Calculated properties

Calculations on ordered Mg0.5Cd0.5Te0.5S0.5 (P3m1) with r2SCAN+rVV10, harmonic, at constant volume yield a harmonic heat capacity at 298 K by r2SCAN of 46.8 J/(mol K).

With r²SCAN, we obtain for HfNbMo14 (Cmmm) an E above hull of 17 meV atom⁻¹, a cohesive energy of the solid of 5.77 eV atom⁻¹, a D(EF) of 0.50 per eV per atom, a bare electronic specific heat coefficient γ of 19.0 mJ/(mol K²), a crystal density of 10.44 g/cc and a formation energy per atom including spin-orbit coupling of -0.040 eV atom⁻¹.

With r2SCAN+U, we obtain for the manganese gold oxide MnAuO3 (P21/m) an isochoric heat capacity CV at T = 50 K of 16.0 J/(mol K), an isochoric heat capacity CV at T = 100 K of 39.5 J/(mol K), an isochoric heat capacity CV at T = 200 K of 73.0 J/(mol K), an isochoric heat capacity CV at T = 298 K of 93.0 J/(mol K), an isochoric heat capacity CV at T = 600 K of 114.5 J/(mol K) and an isochoric heat capacity CV at T = 1000 K of 121.0 J/(mol K).

Calculations on Ta12O29(PO4) (C2) with r²SCAN yield an E above hull of 25 meV atom⁻¹, a cohesive energy of the solid of 7.18 eV atom⁻¹, a D(EF) of 0.18 per eV per atom, a bare electronic specific heat coefficient γ of 19.8 mJ/(mol K²), a crystal density of 7.26 g/cc and a formation energy per atom including spin-orbit coupling of -2.993 eV atom⁻¹.

Calculations on the lanthanum bismuth scandium oxide LaBiScO2 (Cmcm) with r²SCAN yield an E above hull of 103 meV atom⁻¹, a cohesive energy of the solid of 6.00 eV atom⁻¹, a D(EF) of 0.13 per eV per atom, a bare electronic specific heat coefficient γ of 1.60 mJ/(mol K²), a crystal density of 6.85 g/cc and a formation energy per atom including spin-orbit coupling of -2.826 eV atom⁻¹.

With PBEsol+DMFT, we obtain for NbRu4Co3 intermetallic (Cmm2) (at a pressure of 1.5 GPa) a linear specific heat coefficient γ of 30.112 mJ/(mol K²).

Calculations on amorphous Ge14Te16Se23S47 (at.%) with r2SCAN+rVV10 (remark: a learned potential made the glass) yield a phonon entropy Sph (T = 300 K) of 4.51 k_B per atom and a zero-point energy per atom of 33.9 meV atom⁻¹.

Calculations on Zr2V3Al intermetallic (R-3m) with PBEsol+DMFT yield a linear specific heat coefficient γ of 32.562 mJ/(mol K²).

Calculations on the gadolinium ruthenium oxide Gd3RuO7 (Cmc21) with r²SCAN yield a 300 K volume of 13.26 Å3/atom, a mass density at 300 K of 7.80 g/cc, a bulk modulus K0 in the static approximation of 123 GPa, a volumetric elastic modulus at 0 K of 121 GPa, a volumetric elastic modulus at 300 K of 118 GPa and an isobaric heat capacity at 300 K of 221 J/(mol K). In the lab, Gd3RuO7 (Cmcm) shows a volume of 13.11 Å³/atom (diffraction).

With r²SCAN, we obtain for TaCoNi4 intermetallic (P6/mmm) an E above hull of 139 meV atom⁻¹, a cohesive energy of the solid of 5.31 eV atom⁻¹, a D(EF) of 0.51 per eV per atom, a bare electronic specific heat coefficient γ of 7.20 mJ/(mol K²), a crystal density of 11.41 g/cc and a formation energy per atom including spin-orbit coupling of -0.099 eV atom⁻¹.

With PBEsol+DMFT, we obtain for L21 MgNi2Sb a linear specific heat coefficient γ of 4.464 mJ/(mol K²).

Calculations on amorphous (Ta2O5)0.472(Bi2O3)0.154(TiO2)0.26(HfO2)0.114 with r2SCAN+rVV10 (remark: a learned potential made the glass) yield a phonon entropy Sph (T = 300 K) of 2.56 k_B per atom and a zero-point energy per atom of 68.4 meV atom⁻¹.

With r²SCAN, we obtain for the zirconium chromium zinc nitride Zr2Cr4Zn3N3 (C2/c) an E above hull of 118 meV atom⁻¹, a cohesive energy of the solid of 4.40 eV atom⁻¹, a D(EF) of 0.35 per eV per atom, a bare electronic specific heat coefficient γ of 10.0 mJ/(mol K²) and a crystal density of 6.89 g/cc.

With r²SCAN, we obtain for YZn2Ga2 intermetallic (I4/mmm) an E above hull of 50 meV atom⁻¹, a cohesive energy of the solid of 3.02 eV atom⁻¹, a D(EF) of 0.23 per eV per atom, a bare electronic specific heat coefficient γ of 2.70 mJ/(mol K²) and a crystal density of 6.65 g/cc.

With r2SCAN+rVV10, we obtain for the manganese niobium telluride MnNbTe5 (P21/m) an E above hull of 12 meV atom⁻¹, a cohesive energy of the solid of 3.68 eV atom⁻¹, a D(EF) of 0.31 per eV per atom, a bare electronic specific heat coefficient γ of 5.18 mJ/(mol K²), a crystal density of 6.69 g/cc and a formation energy per atom including spin-orbit coupling of -0.422 eV atom⁻¹.

With r²SCAN, we obtain for Sr2Cu7 intermetallic (R-3m) an E above hull of 56 meV atom⁻¹, a cohesive energy of the solid of 3.43 eV atom⁻¹, a D(EF) of 0.41 per eV per atom, a bare electronic specific heat coefficient γ of 8.73 mJ/(mol K²) and a crystal density of 6.83 g/cc.